Computed values

At the r2SCAN meta-GGA level, AgCa₂Pd (Fm3̄m) shows a mean Bader basin volume (Ca) of 14.3 Å³, a mean Bader basin volume (Pd) of 33.3 Å³ and a mean Bader basin volume (Ag) of 31.0 Å³.
At the r²SCAN+rVV10 with HSE06 band edges level, N on the Te site (N_{Te}) in Cd₂HgTe₃ (Cmc2₁) (Wyckoff position 8b at (0.17, 0.33, 0.87), most favourable chemical potential limit for the defect) shows a formation energy with Fermi level at valence band top (charge +1) of 4.69 eV, a formation energy with Fermi level at valence band top (charge 0) of 4.15 eV and a formation energy with Fermi level at valence band top (charge -1) of 4.19 eV.
According to r2SCAN meta-GGA, CaPdIn4 (Cmcm) has a superconducting temperature at other mu star (0.10) of 0.25 K and a superconducting temperature at other mu star (0.16) of 0.00 K.
At the r2SCAN meta-GGA level, Mn3Pt7 (C2/m) shows a bulk modulus of 211 GPa.
According to DFT-LDA, CrAs2 (Pnn2) has a largest spin moment on one atom of 2.493 μB.
At the r2SCAN meta-GGA level, YGe4 (Cmmm) shows a density of 6.18 g/cm³, an energy above competing phases of 162 meV/atom, a cohesive energy of 4.18 eV/atom and a states at Fermi level of 0.36 per eV per atom.
At the r²SCAN+SOC level, conduction-band electrons in AlFe₄Si₂V (R3̄m) (remark: The undoped crystal's own electrons and holes change the coefficient by 10 μV/K or more up to 10¹⁹ per cm³ at 600 K and up to 10²⁰ at 900 K, and the second set's often at heavier doping and lower temperature too. Those values, of which some even have their sign reversed, hang on the gap, and on giving electrons and holes the same relaxation time) shows a Seebeck coefficient at 600 K (doping 1e+18 per cm³) of 224 μV/K, a Seebeck coefficient at 600 K (doping 1e+19 per cm³) of -607 μV/K, a Seebeck coefficient at 600 K (doping 1e+20 per cm³) of -496 μV/K and a Seebeck coefficient at 600 K (doping 1e+21 per cm³) of -300 μV/K.
According to r2SCAN meta-GGA, Cu₅O₄Y (P2/c) has a volume of 13.9 Å³ per atom.
According to HSE06+SOC, As₄Ni₄Ti₂Zr (Pm) has a undoped conductivity over relaxation time (300 K) of 22 ×10¹⁸ per Ω m s, a undoped conductivity over relaxation time (600 K) of 25 ×10¹⁸ per Ω m s and a undoped conductivity over relaxation time (900 K) of 28 ×10¹⁸ per Ω m s.
According to r²SCAN+U, Ba₈Ga₂Mg₂O₃₀OsSr₂Ta₂W₃ (Immm) has a formation energy of -2.90 eV per atom.
At the r²SCAN+U level, Mg3FeO4 (P21/m) shows a bulk modulus of 161 GPa. Measurements on Mg3FeO4 (alloy, Fm-3m) find a bulk modulus of 162 GPa (X-ray diffraction in a diamond anvil cell at 300 K).
At the HSE06+BSE level, CsRbCdFeH6 (P3m1) (on the lattice of CsRbMgFeH6) shows an energy of the lowest bright exciton of 2.962 eV.
At the r2SCAN meta-GGA level, LaScPd2Zn2 (P-3m1) shows a theoretical band gap of 0.00 eV.
According to r²SCAN+rVV10, amorphous Si47Na28B25 oxide (remark: a learned potential made the glass) has a mean Born charge (B) of 2.07 e, a mean Born charge (Na) of 1.07 e, a mean Born charge (O) of -1.57 e and a mean Born charge (Si) of 3.11 e.
At the MACE-MPA-0 (machine-learned potential) level, Zr4AuGaN2 (P-6m2) shows a volume of 16.4 Å³ per atom.
According to r²SCAN+SOC, electrons in Sc3PbB (Pm-3m) (remark: The undoped crystal's own electrons and holes change the coefficient by 10 μV/K or more up to 10²¹ per cm³ at 300 K, up to 10²¹ at 600 K and up to 10²¹ at 900 K, and the second set's often at heavier doping and lower temperature too. Those values, of which some even have their sign reversed, hang on the overlap, and on giving electrons and holes the same relaxation time. r2SCAN can close a real gap. HSE06 gives these bands no gap) has a highest power factor over relaxation time (300 K) of 3.0 ×10¹⁰ W/(m K² s), a highest power factor over relaxation time (600 K) of 2.8 ×10¹⁰ W/(m K² s) and a highest power factor over relaxation time (900 K) of 1.7 ×10¹⁰ W/(m K² s).
According to r2SCAN meta-GGA, wurtzite GaN (under biaxial strain of -1% in the (101̄0) plane) has a volume of 11.3 Å³ per atom. As measured, unstrained GaN (P63mc) has a volume of 11.52 Å³/atom (diffraction).
According to PET-OMat-S (machine-learned potential), SrNiCu2 (R3m) has an elastic constant C44 of 12.96 GPa, a Poisson's ratio (Hill average) of 0.308, a longitudinal speed of sound in a polycrystal of 4.032 km/s, a transverse speed of sound in a polycrystal of 2.125 km/s and an elastic Debye temperature of 263.0 K.
According to r2SCAN meta-GGA, AlInN₄Sc₂ (P2/m) has a mean electron effective mass of 0.53 electron masses.
At the HSE06 hybrid DFT level, SrMgZn3 (I-4m2) shows a theoretical band gap of 0.00 eV.
According to r²SCAN+U, YMoO3 (Pnma) (remark: without LO-TO splitting) has a highest zone-center phonon frequency of 676 cm⁻¹.
According to r2SCAN meta-GGA, Bi₂MgSc₆ (P6̄2m) has a unscreened plasma energy of free electrons of 2.03 eV, a least unscreened plasma energy over polarisations of 1.63 eV, a lowest plasmon of 13.56 eV, a sunlight absorbed by an opaque piece of 52 %, a daylight through a 10 nm film of 39 % and a width of hyperbolic range of 0.00 eV.
At the r2SCAN meta-GGA level, AuCaGe₂ (Cmcm) shows a reflectance (450 nm) of 46 %, a reflectance (550 nm) of 41 %, a reflectance (633 nm) of 50 % and a reflectance (650 nm) of 52 %.
According to r2SCAN meta-GGA, NbPV (Pnma) has a superconducting temperature at other mu star (0.10) of 5.0 K and a superconducting temperature at other mu star (0.16) of 2.0 K.
According to TPSS, η2-AlCu (C2/m) (+0.75% biaxial strain in the (001) plane) has a theoretical band gap of 0.00 eV. When unstrained AlCu (C2/m) is measured, the band gap is 0 eV (metallic, no gap).
At the r²SCAN+rVV10 level, Co2Ge3Te3 (R-3) shows a net magnetic moment of 0.00 μB per atom.
At the r²SCAN+rVV10 level, orthorhombic GeS(100) on orthorhombic TaVO₅(100) shows a work of separation of 0.17 J/m², a shortest distance across of 2.49 Å and an interface dipole of -1.22 eV.
According to r2SCAN meta-GGA, Ir-193 Mossbauer data on IrRhTaTi (I4̄m2) has an isomer shift against Ir metal (Ir) of 1.45 mm/s.
According to r2SCAN meta-GGA, AmS₃U (Pnma) (remark: Two compounds that might be among its lowest competing phases, U4Am11S22 (structure by analogy, space group C2/m, with 37 atoms in its primitive cell) and U2AmS5 (structure by analogy, space group Pna2_1, with 32 atoms in its primitive cell), went uncalculated, so the energy above the hull may be too low) has an energy above hull of 0.0 meV/atom.
According to r²SCAN+SOC, CdSeTeZn (I2₁2₁2₁) (remark: The undoped crystal's own electrons and holes change the coefficient by 10 μV/K or more up to 10¹⁸ per cm³ at 900 K, and the second set's often at heavier doping and lower temperature too. Those values hang on the gap, and on giving electrons and holes the same relaxation time. r2SCAN usually makes a gap too narrow. HSE06 gives these bands a gap of 1.41 eV) has a undoped Seebeck coefficient (a, 600 K) of -573 μV/K, a undoped Seebeck coefficient (a, 900 K) of -378 μV/K, a undoped Seebeck coefficient (b, 600 K) of -569 μV/K, a undoped Seebeck coefficient (b, 900 K) of -378 μV/K, a undoped Seebeck coefficient (c, 600 K) of -623 μV/K and a undoped Seebeck coefficient (c, 900 K) of -415 μV/K.
At the r2SCAN meta-GGA level, Ce2ThO6 (Immm) shows a density of 8.12 g/cm³, an energy above competing phases of 7 meV/atom and a cohesive energy of 7.31 eV/atom.
According to r2SCAN meta-GGA, Ag₉Cu (Pmmm) has a unscreened plasma energy of free electrons of 8.93 eV, a least unscreened plasma energy over polarisations of 8.83 eV, a lowest plasmon of 7.19 eV, a plasmonic quality −ε1/ε2 at 633 nm of 12, a sunlight absorbed by an opaque piece of 9 % and a daylight through a 10 nm film of 59 %.